DFT results

PBEsol predicts that BaFeAsO₆ (space group #149) (at the lattice parameters of BaRuAsO₆) has a maximum local spin moment of 2.240 Bohr magnetons. PBEsol predicts that CoNi₁₂Li₃ (space group #123) (remark: without LO-TO splitting) has a top zone-centre optical mode of 494 cm-1. r2SCAN gives ZnGaCr₄Se₈ (space group #216) a shear modulus of 30.6 GPa, an E-modulus of 80.1 GPa, a Poisson's ratio of 0.31, a D_calc of 5.43 g/cm³, a bulk modulus of 69.4 GPa and a universal elastic anisotropy (A_U) of 0.63. HSE06 predicts that SnTe (space group R3m) has a theoretical electronic band gap of 0.3 eV. Experiment gives SnTe (Fm-3m) a band gap of 0.2 eV.